Calculated properties

formula	space group	case	measured	theory	remark	result
TiPt2S3Se3	P3m1	-	-	r²SCAN+D3(BJ)	-	lowest zone-center optical phonon frequency (negative if imaginary) 25.34 cm⁻¹
Al3Ga2N5	I4/mmm	-	-	r2SCAN	doubtful: the result may have an error that comes from the set-up or the analysis	lowest zone-center optical phonon frequency (negative if imaginary) 126.1 cm⁻¹
CS2	P4_2/mnm	at 0.5 GPa	-	LDA	-	lowest zone-center optical phonon frequency (negative if imaginary) 59.74 cm⁻¹
GeSeSnTe	R3m	at 1.5 GPa	-	PBEsol	-	lowest zone-center optical phonon frequency (negative if imaginary) 66.82 cm⁻¹
C3Ge8Si5	R3m	-	-	PET-OMAD-S (machine-learned potential)	-	lowest zone-center optical phonon frequency (negative if imaginary) 40.71 cm⁻¹
2H-SnS2	P-3m1	-	-	HSE06+D3	-	lowest zone-center optical phonon frequency (negative if imaginary) 206.1 cm⁻¹
MgSe2Te3Zn4	R3m	-	-	PET-OMat-S (machine-learned potential)	-	lowest zone-center optical phonon frequency (negative if imaginary) 28.03 cm⁻¹
Li2O	Pnma	-	Li2O (Fm-3m): electronic permittivity = 2.68 (infrared reflectivity), refractive index = 1.64 (at 590 nm)	r²SCAN+D4	-	lowest zone-center optical phonon frequency (negative if imaginary) 161.5 cm⁻¹; average electronic part of the relative permittivity 2.865; polarization-averaged long-wavelength refractive index 1.692
Bi2HfMgO6	R3	+1.5% shear strain between [11-20] and [0001]	-	r2SCAN	-	lowest zone-center optical phonon frequency (negative if imaginary) 68.34 cm⁻¹
CsNO2	Imm2	-	-	GAM	-	lowest zone-center optical phonon frequency (negative if imaginary) 21.96 cm⁻¹; average electronic part of the relative permittivity 2.128; polarization-averaged long-wavelength refractive index 1.459
Si7C	Pm	on the lattice of Ge7C	-	MACE-MPA-0 (machine-learned potential)	-	lowest zone-center optical phonon frequency (negative if imaginary) 129.5 cm⁻¹
PbY	Cmcm	-	-	PBEsol	-	lowest zone-center optical phonon frequency (negative if imaginary) 43.42 cm⁻¹